DFT results

[PBEsol] Mg₆SnSSe₆ [R3m, No. 160]: E_form = -1.2 eV per atom
[r²SCAN] Sr₅In₃ [I4/mcm, No. 140]: E_form = -0.5 eV per atom
[r²SCAN+rVV10] SrSnGe₂S₆ [C2/c, No. 15]: E_form = -0.8 eV per atom
[SCAN+rVV10] In₃Ga₂AsSb₄ [Imm2, No. 44] (remark: doubtful: it includes the strain energy of another functional's geometry): E_form = -0.2 eV per atom
[r²SCAN] ZnP₂ [Pna2₁, No. 33]: E_form = -0.3 eV per atom [measured: ZnP2 (phase not stated): formation enthalpy -24.3 kcal/mol (298 K)]
[r²SCAN] BiSc₅Se₄ [Immm, No. 71]: E_form = -1.6 eV per atom
[r²SCAN] PtPdAgB [R3m, No. 160]: E_form = -0.2 eV per atom
[SevenNet-0 (machine-learned potential)] Zr₂GaSb₃ [P4̄m2, No. 115]: E_form = -0.6 eV per atom
[rVV10] OsTlOCl4 [C2/m]: E_form = -1.0 eV per atom
[LDA] HfPtPd₂ [P4/mmm, No. 123]: E_form = -1.0 eV per atom
[r²SCAN] Ti₃IrN [Imma, No. 74]: E_form = -1.3 eV per atom
[HSE06] Cs2HfCl5I [I4mm]: E_form = -2.1 eV per atom
[HSE06] CuNi2O4 [C2/c]: E_form = -0.9 eV per atom
[r²SCAN] YPt₂CuGa [I4̄m2, No. 119]: E_form = -0.8 eV per atom
[vdW-DF-cx] GaSe [P3̄m1, No. 164]: E_form = -0.5 eV per atom [measured: GaSe (P-6m2): formation enthalpy -159 kJ/mol (298 K)]
[r²SCAN+U] NaV2O4 [Pmmn]: E_form = -2.4 eV per atom